Calculated properties

formula; symmetry; case; observed; theory; remark; result
MnV2Se4S2; R3m; -; -; r²SCAN+rVV10; -; "Mn-3d N(EF) per eV per Mn atom 0.35; V-3d N(EF) per eV per V atom 0.30; Se-4p N(EF) per eV per Se atom 0.028; S-3p N(EF) per eV per S atom 0.37"
WO3; P4/nmm; -; "a = 5.303, c = 3.935 Å (diffraction); WO3 (P21/c): density = 7.16 g/cm³"; r2SCAN; -; "density 6.871 g/cm³; a 5.327 Å"
TlPuSn₂Br₈; #10; -; -; r²SCAN+rVV10; -; "energy above the ground-state hull 77 meV atom⁻¹; cohesion energy 3.23 eV per atom; density 5.11 g/cm³; SOC-corrected formation energy -1.128 eV per atom"
Cd(CH₄N₂S)₂(SCN)₂; #2; -; volume = 13.10 Å³/atom (293 K, diffraction); r²SCAN+rVV10; -; atomic volume 12.6 Å³ per atom
TlAg₂SnCl₈; #2; -; -; r²SCAN+rVV10; -; "centre of gravity of the occupied Sn 5s states with respect to the Fermi energy -9.33 eV; Sn 5p orbital occupancy per atom 1.7; Cl 3p orbital occupancy per atom 5.4; centre of gravity of the occupied Cl 3p states with respect to the Fermi energy -3.18 eV"
MnGaAl; #129; double counting: fixed, bands: pbesol, kelvin: 600; -; PBEsol+DMFT at 600 K with a fixed double counting; -; "proportion of states on the magnetic ions at the poorer edge of the DMFT band gap, defined as 0 if the gap is absent or set by a broad band 0.00 %; DMFT average long-lived local moment per Mn atom 2.26 Bohr magnetons"
K₂SeCl₄; #139; -; -; PBE0; without LO-TO splitting; highest phonon wavenumber at q = 0 (without LO–TO splitting) 271 cm-1
Nb5Si3; Fmmm; Sc substituting for Nb (4-fold site), 1 in 20; -; HSE06; -; mean density of states in a window of roughly ±0.4 eV centred on EF 0.270 states/eV per atom
Cr₃B₄; #71; -; -; r2SCAN; -; magnetization M 0.00 μ_B/atom
Sr₂CrRuO₆; #12; -; -; r²SCAN with spin–orbit coupling; -; μ_orb of Cr (spins ∥ b) -0.028 Bohr magnetons
amorphous Hf75Lu25 oxide; -; -; -; r²SCAN+rVV10; a learned potential made the glass; "harmonic vibrational heat capacity per unit mass at 100 K 0.117 J g⁻¹ K⁻¹; harmonic vibrational heat capacity per unit mass at 150 K 0.171 J g⁻¹ K⁻¹; harmonic vibrational heat capacity per unit mass at 200 K 0.212 J g⁻¹ K⁻¹; harmonic vibrational heat capacity per unit mass at 250 K 0.244 J g⁻¹ K⁻¹; harmonic vibrational heat capacity per unit mass at 300 K 0.266 J g⁻¹ K⁻¹; harmonic vibrational heat capacity per unit mass at 400 K 0.295 J g⁻¹ K⁻¹"
NdCuW₂O₈; #2; -; -; r2SCAN; -; "elastic constant C44 52.4 GPa; elastic constant C55 51.8 GPa; elastic constant C66 44.3 GPa; elastic constant C14 9.6 GPa; elastic constant C15 21.1 GPa; elastic constant C16 -2.9 GPa"